Crystal & Method & Result & measured \\
\hline
A15 Cr3Ga & revTPSS & spin moment of Cr 0.00 μB & - \\
Cu3Au-type CrPt3 & DFT (r2SCAN) & spin moment of Cr 3.14 μB; spin moment of Pt 0.05 μB & ordered moment 2.88 μB (for Cr, polarized neutron diffraction), ordered moment 0.27 μB (Cu3Au (L1_2) type, for Pt, 298 K, antiparallel to Cr moment, neutron diffraction) \\